Computed values

Ni₃Se₂(101̄1)/Zr₅Si₃(101̄0) by r2SCAN+rVV10 -> work of separation 3.26 J m-2, shortest nearest-neighbour distance across the interface 2.20 Å, ΔΦ (Ni₃Se₂ relative to Zr₅Si₃) 0.987 eV
LaRu₂SnP (space group P4/nmm) by r2SCAN meta-GGA -> shortest Ru–P bond length 2.34 Å, shortest Ru–Sn bond length 2.72 Å, shortest La–Ru bond length 3.18 Å
Ruddlesden–Popper caesium tetrachlorocadmate (space group I4/mmm) by optB88-vdW -> V/N 33 Å3/atom [observed: volume = 33.36 Å³/atom (diffraction)]
anhydrous magnesium sulfate (space group Pmn2₁) by r2SCAN meta-GGA -> shortest S–O bond length 1.45 Å, shortest Mg–O bond length 2.06 Å
Ca₃AuIn₃Si₂ (space group P6̄2m) by r2SCAN meta-GGA -> ΔHf -0.6 eV atom⁻¹
NdOCl (space group P4/nmm) by r2SCAN meta-GGA -> cv at 298 K 0.334 J/g·K
Ga2TeS4 (space group I4/m), holes by HSE06 with spin–orbit coupling -> maximum PF/τ at 300 K 7.9 ×10¹⁰ W/(m K² s), maximum PF/τ at 600 K 23 ×10¹⁰ W/(m K² s), maximum PF/τ at 900 K 32 ×10¹⁰ W/(m K² s)
BaAl₂ZrO₆ (space group R32) by LAK -> V/N 11 Å3/atom
NbRuIrCo (space group Pmmm), at 1.5 GPa by HSE06 hybrid DFT -> wavenumber of the lowest-lying optical phonon at the Brillouin zone centre (negative if imaginary) 154.2 cm-1
Zn₂SnSiN₄ (space group I4̄), hole transport by r2SCAN with spin–orbit coupling -> absolute Seebeck coefficient S(T = 300 K) at doping level N = 1e+18 cm⁻³ 678 uV/K, absolute Seebeck coefficient S(T = 300 K) at doping level N = 1e+19 cm⁻³ 481 uV/K, absolute Seebeck coefficient S(T = 300 K) at doping level N = 1e+20 cm⁻³ 293 uV/K, absolute Seebeck coefficient S(T = 300 K) at doping level N = 1e+21 cm⁻³ 149 uV/K
Cd₃Zn₂Te₅ (space group I4̄m2) by DFT (PBEsol) -> C13 37.82 GPa, C33 60.33 GPa, C44 22.48 GPa, polycrystalline Poisson's ratio ν (Hill average) 0.332, aggregate compressional wave velocity VP 3.407 km s⁻¹, speed of sound (shear waves, polycrystal) 1.708 km s⁻¹
La₄SbAs₂Te (space group P2/m) by r2SCAN+rVV10 -> ΔHf -1.8 eV atom⁻¹
NaCaPuF6 (space group P3) by r2SCAN shifted to the HSE06 gap -> static refractive index n(0) 1.53, electronic part of the relative permittivity (εel) 2.34, refractive index n (λ = 589 nm) 1.54, long-wavelength Δn 0.013, Δn(589 nm) 0.013, V-number 83
RbCaScBr₆ (space group P3̄1c) by r2SCAN+rVV10 -> energy offset between the first and second valence bands 0.00 eV
CaRhBN (space group P4/nmm) by r2SCAN meta-GGA (remark: metallic, and in good metals electrons carry most of the heat) -> bulk-to-shear modulus ratio 2.10, longitudinal acoustic velocity 6.73 km s⁻¹, transverse speed of sound 3.63 km s⁻¹, average sound velocity 4.05 km s⁻¹, Debye characteristic temperature 513 K, theoretical minimum κL 1.4 W/m-K
V₆AuSn (space group Pm3̄) by r2SCAN meta-GGA -> ωp 1.76 eV, √⟨v_F²⟩ 1.24 ×10⁵ m/s, ρλ 20.9 ×10⁻¹⁶ Ω m²